cubic indium oxide was studied in r2SCAN+rVV10, where its volume equals 13.0 Å3/atom. Measurements on In2O3 (Ia-3) find a volume of 12.94 Å³/atom (diffraction).